Within r²SCAN+rVV10, Ge3SbSe6 (No. 11) is found to have an EFG tensor eigenvalue V_zz for Sb of -13.8 ×10²¹ V/m², an electric field gradient asymmetry η at the antimony nucleus of 0.40, a magnitude of e²qQ/h at the Sb site of 181 MHz and a highest-frequency Sb NQR line of 52.8 MHz.
Within DFT-HSE06, Rb2CrH5 (No. 123) is found to have a calculated band gap of 3.89 eV.
Within DFT-r2SCAN, ThZn4Ga3 (No. 123) is found to have an abs. cross section per particle volume (small sphere in water, 400–700 nm) of 9.4 μm²/μm³ and an abs. cross section per particle volume (small sphere in water, 700–1350 nm) of 5.4 μm²/μm³.
the lanthanum lutetium oxide/potassium niobate interface (substrate: SrZr0.75Hf0.25O3(001)) was studied in a dielectric-dependent hybrid with spin–orbit coupling, where its calculated energy gap of LaLuO3 equals 6.594 eV and its calculated energy gap of KNbO3 equals 2.689 eV.
Conduction-band electrons in YAl7N8 (No. 8) was studied in HSE06 with spin–orbit coupling, where its peak relaxation-time-normalized power factor at 300 K equals 2.2 ×10¹⁰ W/(m K² s), its peak relaxation-time-normalized power factor at 600 K equals 6.2 ×10¹⁰ W/(m K² s) and its peak relaxation-time-normalized power factor at 900 K equals 11 ×10¹⁰ W/(m K² s).
lithium orthoborate (No. 14) was studied in DFT-r2SCAN, where its EFG tensor eigenvalue V_zz for B equals 2.70 ×10²¹ V/m², its electric field gradient asymmetry η at the boron nucleus equals 0.06, its magnitude of e²qQ/h at the B site equals 2.65 MHz and its highest-frequency B NQR line equals 1.32 MHz.
Within rSCAN, HfIr3 (Pm-3m) is found to have a volume of 15.3 Å³ per atom. Experimentally, HfIr3 (Pm-3m) has a volume of 15.13 Å³/atom (diffraction).
ordered AuCd0.5Zn0.5 (No. 123) (initial structure: P4/mmm) was studied in MS1, where its formation energy from the elements equals -0.23 eV atom⁻¹.
LaPdPb2 (No. 63) was studied in HSE12+SOC, where its volume equals 26.8 Å³ per atom.
hafnium silicon selenide (No. 129) was studied in DFT-r2SCAN, where its position of the reflectivity dip equals 630 nm and its reflectance R(λ_dip) equals 32 %.
Within DFT-HSE06, a sulfur-for-oxygen substitution in alpha-PbO2-type germanium dioxide is found to have an E(3+/2+) - E_VBM of 0.13 eV, an E_CBM - E(3+/2+) of 3.85 eV, an E(2+/0) - E_VBM of 2.12 eV and an E_CBM - E(2+/0) of 1.86 eV.
Y5Co2In2 (P-1) was studied in DFT-r2SCAN, where its number of electrons in occupied 4d states per Y atom equals 2.1, its barycentre of the filled part of the Y 4d band referenced to the Fermi energy equals -1.64 eV, its number of electrons in occupied 3d states per Co atom equals 7.9, its barycentre of the filled part of the Co 3d band referenced to the Fermi energy equals -1.94 eV, its number of electrons in occupied 5s states per In atom equals 1.2 and its barycentre of the filled part of the In 5s band referenced to the Fermi energy equals -5.58 eV.
InGa2AlN2As2 (No. 8) was studied in DFT-r2SCAN, where its volume equals 17.1 Å³ per atom.
C11H9N5S (No. 2) was studied in r²SCAN+rVV10, where its average QTAIM atomic volume of C equals 9.6 Å3, its average QTAIM atomic volume of H equals 6.2 Å3, its average QTAIM atomic volume of N equals 15.1 Å3 and its average QTAIM atomic volume of S equals 32.1 Å3.
AlB2-type BaGa2 (P6/mmm) was studied in SevenNet-0 (machine-learned potential) (remark: without LO-TO splitting), where its highest phonon wavenumber at q = 0 (without LO–TO splitting) equals 148 cm⁻¹.
Within DFT-r2SCAN, Cs2RbIF6 (No. 2) is found to have a d_NN(I–F) of 2.03 Å, a d_NN(Rb–F) of 2.74 Å and a d_NN(Cs–F) of 2.94 Å.
K2TlSc3F12 (No. 166) was studied in r²SCAN shifted to the HSE06 gap, where its E_onset (direct absorption, α = 1/μm) equals 6.73 eV, its calculated excess of the optical onset over the energy gap equals 0.25 eV, its E_onset (direct absorption, α = 10/μm) equals 6.85 eV, its coefficient of direct absorption for 589 nm light equals 0.00 per μm and its maximum theoretical PV efficiency for a 0.5-micrometer-thick absorber (direct absorption only) equals 0.0 %.
Within MACE-MPA-0 (machine-learned potential), Ca4BiTe2Br (No. 139) is found to have a Voigt–Reuss–Hill shear modulus of 19.86 GPa, a polycrystalline Young's modulus (Hill) of 48.54 GPa, an elastic stiffness coefficient c11 of 75.28 GPa, an elastic stiffness coefficient c12 of 12.06 GPa, an elastic stiffness coefficient c13 of 12.25 GPa and an elastic stiffness coefficient c33 of 45.18 GPa.
Within r²SCAN+U, Cs2KWF6 (No. 166) is found to have a net magnetization of 0.30 Bohr magnetons per atom.
Within DFT-HSE06, Cs3SbO4 (No. 62) is found to have a calculated band gap of 4.65 eV.
Hole transport in LiAg3O2 (No. 72) was studied in HSE06 with spin–orbit coupling, where its Seebeck coefficient at 600 K and a carrier concentration of 1e+18 cm⁻³ equals 623 μV/K, its Seebeck coefficient at 600 K and a carrier concentration of 1e+19 cm⁻³ equals 426 μV/K, its Seebeck coefficient at 600 K and a carrier concentration of 1e+20 cm⁻³ equals 245 μV/K and its Seebeck coefficient at 600 K and a carrier concentration of 1e+21 cm⁻³ equals 117 μV/K.
A neutral vacancy on the sodium sublattice in NaTi2O4 (No. 227) (28-atom supercell, elemental reference states) was studied in PET-OMat-S (machine-learned potential), where its E_form equals 1.59 eV.
sodium hexafluorozirconate (No. 189) was studied in DFT-PBEsol, where its min. optical phonon freq. at Γ (imag. as negative) equals 53.67 cm⁻¹, its relative permittivity ε_r (electronic contribution, averaged over directions) equals 2.436, its orientationally averaged refractive index in the long-wavelength limit equals 1.561 and its signed birefringence (n_ε − n_ω) equals 0.059.
KNa2BN2 (No. 139) was studied in DFT-HSE06, where its calculated direct band gap equals 3.49 eV and its calculated band gap with SOC equals 3.09 eV.
Within r²SCAN+U, CrSnMoO6 (P42nm) (at 600 K) is found to have a 100 × F_cubic/F_harmonic at classical thermal displacements of 19, a percent of heat-carrying phonon scattering due to four-phonon processes of 5 and a tunnelling contribution as a percentage of thermal conductivity of 6.
Within DFT-r2SCAN, SrLaIn2 (No. 11) is found to have a density of electronic states at ε_F of 0.49 per eV per atom.
CaMgP2Se6 (No. 146) was studied in r²SCAN+rVV10, where its energy cost of exfoliation per unit area (ΔE_exf) equals 14.5 meV/Å², its E_exf per atom equals 54 meV atom⁻¹, its monolayer ionization energy equals 6.51 eV, its electron affinity E_EA of the free-standing monolayer equals 4.01 eV and its geometric thickness of one layer (without vdW radii) equals 3.52 Å.
Within DFT-r2SCAN, La2CuSbS6 (No. 14) is found to have a compression modulus of 72 GPa.
Within DFT-r2SCAN, TiPt2Zn2 (No. 65) is found to have an ε_2 at 3 eV excluding the intraband (Drude) term of 14 and an ε_2 at 5 eV excluding the intraband (Drude) term of 12.
Within r²SCAN+rVV10, MgMnSe2 (P-4m2) is found to have an rms vibrational amplitude of magnesium along a single axis at T = 0 K of 0.061 Å, an rms vibrational amplitude of manganese along a single axis at T = 0 K of 0.052 Å and an rms vibrational amplitude of selenium along a single axis at T = 0 K of 0.047 Å.
Gd2CoAl4Ge2 (No. 139) was studied in DFT-r2SCAN, where its ω_p equals 2.67 eV, its square root of the mean-square Fermi velocity equals 4.88 ×10⁵ m/s, its ρ·λ equals 34.9 ×10⁻¹⁶ Ω m², its minimum plasma energy ħω_p equals 1.37 eV, its max. plasma freq. equals 3.12 eV and its best-axis ρλ equals 25.3 ×10⁻¹⁶ Ω m².
A phosphorus-for-boron substitution in NpB2C (No. 166) (1/12 substitution) was studied in DFT-HSE06 (remark: doubtful: it includes the strain energy of another functional's geometry), where its substitutional energy equals 0.51 eV.